DFT results

WC run on ordered GaP0.5As0.5 (space group R-3m, #166), on the lattice of Al2PAs finished: density of states within about 0.2 eV of the Fermi level = 0.454 states/eV per atom, mean Fermi velocity = 8.487 10⁵ m/s
r2SCAN+rVV10 run on CsTaN2 (space group I-42d, #122) finished: computed band gap = 2.61 eV; vs lab value: CsTaN2 (Fd-3m): band gap = 2.2 eV (powder, diffuse reflectance)
WC run on β-silicon carbide, +0.8% uniaxial strain along [110] finished: computed band gap = 1.21 eV; vs lab value: unstrained SiC (3C, F-43m): band gap = 2.39 eV
time-dependent r2SCAN run on cotunnite-type thorium disulfide finished: main peak of electron energy loss by TDDFT = 27.3 eV
r2SCAN+U run on AgMoF6 (space group P42/mcm) finished: density = 4.60 g/cm³
r2SCAN run on CsHfO(BO3) (space group P-62m) finished: density = 6.21 g/cm³, energy above competing phases = 47 meV/atom, cohesive energy = 6.49 eV/atom
r2SCAN run on CaMg5Te2O12 (space group P1) finished: formation energy = -2.36 eV per atom
r2SCAN+rVV10 run on Hf2TiNbTe2 (space group P4mm, #99) finished: volume = 23.1 Å³ per atom
PBE run on La2ScMg (space group Fm-3m), (331) surface finished: surface energy = 0.88 J/m²
the Bethe-Salpeter equation (on r2SCAN's bands) run on TiSnO4 (space group Cmm2, #35) finished: binding energy of the lowest singlet exciton by the Bethe-Salpeter equation = 0.444 eV, height of the lowest singlet exciton above the lowest triplet = 33.1 meV
r2SCAN run on CsAuF3 (space group I4/mmm, #139) finished: density = 6.25 g/cm³, energy above competing phases = 40 meV/atom, cohesive energy = 3.26 eV/atom
r2SCAN run on La2Ni2I (space group C2/m, #12) finished: magnetic moment = 0.00 μB per atom